Compound; Symmetry; measured; Functional; Result
intermetallic TiV2Ru; F-43m; -; DFT-r2SCAN; "energy above hull 76 meV/atom; cohesive energy 5.42 eV/atom; states at Fermi level 0.73 per eV per atom; unenhanced Sommerfeld coefficient 6.92 mJ/(mol K²); density 7.36 g/cm³"
La6GeBi2Te3; C2/m; -; r2SCAN+rVV10; "energy above hull 13 meV/atom; cohesive energy 5.07 eV/atom; states at Fermi level 0.38 per eV per atom; unenhanced Sommerfeld coefficient 10.8 mJ/(mol K²); density 6.90 g/cm³; formation energy with spin-orbit coupling -1.564 eV/atom"
Zr2V4Si3C3; C2/c; -; DFT-r2SCAN; "energy above hull 44 meV/atom; cohesive energy 6.29 eV/atom; states at Fermi level 0.67 per eV per atom; unenhanced Sommerfeld coefficient 18.8 mJ/(mol K²); density 5.67 g/cm³"
Zr3NiPdAuAl3; P-6; -; DFT-r2SCAN; "energy above hull 16 meV/atom; cohesive energy 5.18 eV/atom; states at Fermi level 0.52 per eV per atom; unenhanced Sommerfeld coefficient 11.07 mJ/(mol K²); density 7.61 g/cm³; formation energy with spin-orbit coupling -0.749 eV/atom"
Zr2NbMn9; R-3m; -; DFT-r2SCAN; "energy above hull 112 meV/atom; cohesive energy 3.89 eV/atom; states at Fermi level 0.74 per eV per atom; unenhanced Sommerfeld coefficient 21.0 mJ/(mol K²); density 6.83 g/cm³"
intermetallic Mg3AuSn; Pmma; -; DFT-r2SCAN; "energy above hull 109 meV/atom; cohesive energy 2.66 eV/atom; states at Fermi level 0.32 per eV per atom; unenhanced Sommerfeld coefficient 3.75 mJ/(mol K²); density 5.97 g/cm³; formation energy with spin-orbit coupling -0.305 eV/atom"
CaPt3Ga6; P21/m; -; DFT-r2SCAN; "energy above hull 49 meV/atom; cohesive energy 4.30 eV/atom; states at Fermi level 0.39 per eV per atom; unenhanced Sommerfeld coefficient 9.2 mJ/(mol K²); density 9.71 g/cm³; formation energy with spin-orbit coupling -0.673 eV/atom"
ScSe2S; Cmcm; -; r2SCAN+rVV10; "energy above hull 95 meV/atom; cohesive energy 4.41 eV/atom; states at Fermi level 0.14 per eV per atom; unenhanced Sommerfeld coefficient 1.32 mJ/(mol K²); density 4.86 g/cm³"
L12 Pu3Ga; -; density = 14.29 g/cm³ (β (high temperature), partially ordered AuCu3 type, X-ray), formation enthalpy = -158.2 kJ/mol (solution calorimetry); DFT-r2SCAN; "energy above hull 0.0 meV/atom; cohesive energy 3.56 eV/atom; states at Fermi level 0.62 per eV per atom; unenhanced Sommerfeld coefficient 5.84 mJ/(mol K²); density 13.56 g/cm³; formation energy with spin-orbit coupling -0.358 eV/atom"
AgInBr5 (silver indium bromide); C2/c; -; r2SCAN+rVV10; "energy above hull 74 meV/atom; cohesive energy 2.52 eV/atom; states at Fermi level 0.13 per eV per atom; unenhanced Sommerfeld coefficient 2.24 mJ/(mol K²); density 4.91 g/cm³"
intermetallic CaY4Pd5; P4/mmm; -; DFT-r2SCAN; "energy above hull 17 meV/atom; cohesive energy 4.76 eV/atom; states at Fermi level 0.56 per eV per atom; unenhanced Sommerfeld coefficient 13.3 mJ/(mol K²); density 7.15 g/cm³"
Ca2Ni3CuSn4; P-4m2; -; DFT-r2SCAN; "energy above hull 31 meV/atom; cohesive energy 3.88 eV/atom; states at Fermi level 0.48 per eV per atom; unenhanced Sommerfeld coefficient 11.3 mJ/(mol K²); density 6.62 g/cm³; formation energy with spin-orbit coupling -0.376 eV/atom"
CeMnSe3 (cerium manganese selenide); P21/m; -; DFT-r2SCAN; "energy above hull 58 meV/atom; cohesive energy 4.43 eV/atom; states at Fermi level 0.34 per eV per atom; unenhanced Sommerfeld coefficient 3.95 mJ/(mol K²); density 6.00 g/cm³"
intermetallic La4Ir2Cu; C2/m; -; DFT-r2SCAN; "energy above hull 25 meV/atom; cohesive energy 5.42 eV/atom; states at Fermi level 0.76 per eV per atom; unenhanced Sommerfeld coefficient 12.60 mJ/(mol K²); density 8.21 g/cm³; formation energy with spin-orbit coupling -0.560 eV/atom"
MgCoSb (magnesium cobalt antimonide); P4/nmm; -; DFT-r2SCAN; "energy above hull 97 meV/atom; cohesive energy 3.21 eV/atom; states at Fermi level 0.44 per eV per atom; unenhanced Sommerfeld coefficient 3.12 mJ/(mol K²); density 6.24 g/cm³; formation energy with spin-orbit coupling -0.210 eV/atom"
La2Pd4Zn3Ga; P-4m2; -; DFT-r2SCAN; "energy above hull 29 meV/atom; cohesive energy 3.87 eV/atom; states at Fermi level 0.54 per eV per atom; unenhanced Sommerfeld coefficient 12.8 mJ/(mol K²); density 8.31 g/cm³"
Ta6Cr3Fe3C2 (tantalum chromium iron carbide); Imm2; -; DFT-r2SCAN; "energy above hull 81 meV/atom; cohesive energy 6.49 eV/atom; states at Fermi level 0.37 per eV per atom; unenhanced Sommerfeld coefficient 12.2 mJ/(mol K²); density 12.75 g/cm³; formation energy with spin-orbit coupling -0.257 eV/atom"
MnV3S6 (manganese vanadium sulfide); P6322; -; DFT-r2SCAN; "energy above hull 39 meV/atom; cohesive energy 4.62 eV/atom; states at Fermi level 0.36 per eV per atom; unenhanced Sommerfeld coefficient 8.5 mJ/(mol K²); density 3.92 g/cm³"
PuMnRuSi2 (plutonium manganese ruthenium silicide); I-4m2; -; DFT-r2SCAN; "energy above hull 0.0 meV/atom; cohesive energy 5.12 eV/atom; states at Fermi level 0.64 per eV per atom; unenhanced Sommerfeld coefficient 7.50 mJ/(mol K²); density 9.13 g/cm³; formation energy with spin-orbit coupling -0.702 eV/atom"
Ti2SbSe6; C2/m; -; r2SCAN+rVV10; "energy above hull 35 meV/atom; cohesive energy 4.12 eV/atom; states at Fermi level 0.24 per eV per atom; unenhanced Sommerfeld coefficient 5.13 mJ/(mol K²); density 5.26 g/cm³; formation energy with spin-orbit coupling -0.912 eV/atom"
Y4AsTe2S; P2/m; -; r2SCAN+rVV10; "energy above hull 29 meV/atom; cohesive energy 5.42 eV/atom; states at Fermi level 0.36 per eV per atom; unenhanced Sommerfeld coefficient 6.88 mJ/(mol K²); density 5.79 g/cm³; formation energy with spin-orbit coupling -1.851 eV/atom"
Ba5Te4I; Immm; -; r2SCAN+rVV10; "energy above hull 7 meV/atom; cohesive energy 4.29 eV/atom; states at Fermi level 0.29 per eV per atom; unenhanced Sommerfeld coefficient 6.8 mJ/(mol K²); density 5.14 g/cm³; formation energy with spin-orbit coupling -2.020 eV/atom"
Zr2MoNi; P4/mmm; -; DFT-r2SCAN; "energy above hull 94 meV/atom; cohesive energy 5.60 eV/atom; states at Fermi level 0.82 per eV per atom; unenhanced Sommerfeld coefficient 7.72 mJ/(mol K²); density 8.01 g/cm³"
SrIn2Ge (strontium indium germanide); P4/mmm; -; DFT-r2SCAN; "energy above hull 190 meV/atom; cohesive energy 2.92 eV/atom; states at Fermi level 0.45 per eV per atom; unenhanced Sommerfeld coefficient 4.24 mJ/(mol K²); density 6.21 g/cm³"
Ni7ZnSb2As2; I4/mmm; -; DFT-r2SCAN; "energy above hull 90 meV/atom; cohesive energy 3.90 eV/atom; states at Fermi level 0.61 per eV per atom; unenhanced Sommerfeld coefficient 17.2 mJ/(mol K²); density 7.95 g/cm³; formation energy with spin-orbit coupling -0.161 eV/atom"
intermetallic CrFe2Ni6; Fmmm; -; DFT-r2SCAN; "energy above hull 96 meV/atom; cohesive energy 4.55 eV/atom; states at Fermi level 0.74 per eV per atom; unenhanced Sommerfeld coefficient 15.66 mJ/(mol K²); density 8.63 g/cm³"
Nb2Mn12P7 (niobium manganese phosphide); P-6; -; DFT-r2SCAN; "energy above hull 40 meV/atom; cohesive energy 4.19 eV/atom; states at Fermi level 0.45 per eV per atom; unenhanced Sommerfeld coefficient 22.3 mJ/(mol K²); density 6.68 g/cm³"
intermetallic LiPaNi4; F-43m; -; DFT-r2SCAN; "energy above hull 0.0 meV/atom; cohesive energy 4.77 eV/atom; states at Fermi level 0.27 per eV per atom; unenhanced Sommerfeld coefficient 3.84 mJ/(mol K²); density 9.86 g/cm³; formation energy with spin-orbit coupling -0.364 eV/atom"
VCu4ZnAl2; P4/mmm; -; DFT-r2SCAN; "energy above hull 69 meV/atom; cohesive energy 3.76 eV/atom; states at Fermi level 0.28 per eV per atom; unenhanced Sommerfeld coefficient 5.36 mJ/(mol K²); density 6.85 g/cm³"
Sr2Pd4Bi3; Cmce; -; DFT-r2SCAN; "energy above hull 45 meV/atom; cohesive energy 3.59 eV/atom; states at Fermi level 0.33 per eV per atom; unenhanced Sommerfeld coefficient 7.11 mJ/(mol K²); density 9.53 g/cm³; formation energy with spin-orbit coupling -0.573 eV/atom"
intermetallic Hf3Ti2Al3; P63/mcm; -; DFT-r2SCAN; "energy above hull 14 meV/atom; cohesive energy 5.29 eV/atom; states at Fermi level 0.86 per eV per atom; unenhanced Sommerfeld coefficient 16.24 mJ/(mol K²); density 7.91 g/cm³; formation energy with spin-orbit coupling -0.390 eV/atom"
intermetallic VRh3Zn2; Cmmm; -; DFT-r2SCAN; "energy above hull 0.0 meV/atom; cohesive energy 4.52 eV/atom; states at Fermi level 0.39 per eV per atom; unenhanced Sommerfeld coefficient 5.52 mJ/(mol K²); density 10.16 g/cm³"